DFT results

Crystal & Space group & Method & Remark & Result & measured \\
\hline
CaInMo₂O₈ & I4̄ & HSE06 & - & max. abs. magnetic moment per Mo atom (within atomic spheres) 0.42 Bohr magnetons & - \\
Cs₂Ni₂PaS₄ & C2/m & HSE06 & - & max. abs. magnetic moment per Ni atom (within atomic spheres) 0.62 Bohr magnetons & - \\
Sr₃FeSn₂O₉ & P3̄m1 & HSE06 & - & max. abs. magnetic moment per Fe atom (within atomic spheres) 3.61 Bohr magnetons & - \\
Ti2ON & P4/mmm & HSE06 & - & max. abs. magnetic moment per Ti atom (within atomic spheres) 0.74 Bohr magnetons & - \\
Ba₃FeSb₂O₆ & C2/m & HSE06 & - & max. abs. magnetic moment per Fe atom (within atomic spheres) 3.41 Bohr magnetons & - \\
KBiVCl₆ & P3̄1c & HSE06 & - & max. abs. magnetic moment per V atom (within atomic spheres) 2.51 Bohr magnetons & - \\
KVCl2F2 & Cmmm & HSE06 & - & max. abs. magnetic moment per V atom (within atomic spheres) 1.54 Bohr magnetons & - \\
Fe₂(PO₄)Cl & C2/c & HSE06 & - & max. abs. magnetic moment per Fe atom (within atomic spheres) 3.45 Bohr magnetons & - \\
CeNd₂PmN₄ & P2/m & HSE06 & 4f moments left out & max. abs. magnetic moment per Ce atom (within atomic spheres) 0.70 Bohr magnetons & - \\
CsMnTiOF₅ & Imma & HSE06 & - & max. abs. magnetic moment per Mn atom (within atomic spheres) 4.23 Bohr magnetons & - \\
C₁₂H₂₄Cl₂N₄NiO₁₈Sr₂ & P1̄ & HSE06 & - & max. abs. magnetic moment per Ni atom (within atomic spheres) 1.71 Bohr magnetons & - \\
Cs₂Ni₃PdF₁₂ & R3̄m & HSE06 & - & max. abs. magnetic moment per Ni atom (within atomic spheres) 1.74 Bohr magnetons & - \\
LiCe₃(PO₄)₄ & P1 & HSE06 & - & max. abs. magnetic moment per Ce atom (within atomic spheres) 0.59 Bohr magnetons & - \\
LaBi₃Mn₄O₁₂ & Pm & HSE06 & - & max. abs. magnetic moment per Mn atom (within atomic spheres) 3.36 Bohr magnetons & - \\
ZrNb₃S₆ & P6₃22 & HSE06 & - & max. abs. magnetic moment per Zr atom (within atomic spheres) 0.47 Bohr magnetons & - \\
Li₄SnVO₆ & C2 & HSE06 & - & max. abs. magnetic moment per V atom (within atomic spheres) 0.79 Bohr magnetons & - \\
Ba₃LaHf₂O₉ & P3̄m1 & HSE06 & - & max. abs. magnetic moment per O atom (within atomic spheres) 0.14 Bohr magnetons & - \\
Cu₃SnO₄ & Cm & HSE06 & - & max. abs. magnetic moment per Cu atom (within atomic spheres) 0.39 Bohr magnetons & - \\
In2TaCl6 & I4/mmm & HSE06 & - & max. abs. magnetic moment per Ta atom (within atomic spheres) 0.53 Bohr magnetons & - \\
CaCu₂O₃ & Cmmm & HSE06 & - & max. abs. magnetic moment per Cu atom (within atomic spheres) 0.67 Bohr magnetons & CaCu2O3 (orthorhombic pseudo-ladder, Pmmn): ordered moment = 0.2 μB (single crystal, for Cu, neutron diffraction) \\
NH₄FeBP₂O₈(OH) & P2₁/c & HSE06 & - & max. abs. magnetic moment per Fe atom (within atomic spheres) 4.08 Bohr magnetons & - \\
Ta₂VF₁₂ & P1̄ & HSE06 & - & max. abs. magnetic moment per V atom (within atomic spheres) 2.27 Bohr magnetons & - \\
Ba₁₀Cu₅O₁₇ & P1̄ & HSE06 & - & max. abs. magnetic moment per Cu atom (within atomic spheres) 0.74 Bohr magnetons; max. abs. magnetic moment per O atom (within atomic spheres) 0.33 Bohr magnetons & - \\
PaSe₄Br₆ & P1̄ & HSE06 & - & max. abs. magnetic moment per Se atom (within atomic spheres) 0.14 Bohr magnetons & - \\
YbNb₃O₆ & P6₃22 & HSE06 & - & max. abs. magnetic moment per Yb atom (within atomic spheres) 0.95 Bohr magnetons & - \\
Ni(AsF6)2 & P-1 & HSE06 & - & max. abs. magnetic moment per Ni atom (within atomic spheres) 1.78 Bohr magnetons & - \\
BiMg₂MnO₆ & Cmcm & HSE06 & - & max. abs. magnetic moment per Mn atom (within atomic spheres) 1.50 Bohr magnetons & - \\
NaNb₁₀O₁₈ & P2₁/c & HSE06 & - & max. abs. magnetic moment per Nb atom (within atomic spheres) 0.19 Bohr magnetons & - \\
Tl-1201 (TlBa₂CuO₅) & - & HSE06 & - & max. abs. magnetic moment per Cu atom (within atomic spheres) 0.49 Bohr magnetons; max. abs. magnetic moment per O atom (within atomic spheres) 0.25 Bohr magnetons & - \\
Fe₂PdO₅ & C2/c & HSE06 & - & max. abs. magnetic moment per Fe atom (within atomic spheres) 3.88 Bohr magnetons & - \\
Na5Os3O12 & P31m & HSE06 & - & max. abs. magnetic moment per Os atom (within atomic spheres) 0.11 Bohr magnetons & - \\
RbK₃Ru₂O₈ & P3̄m1 & HSE06 & - & max. abs. magnetic moment per Ru atom (within atomic spheres) 0.82 Bohr magnetons; max. abs. magnetic moment per O atom (within atomic spheres) 0.17 Bohr magnetons & - \\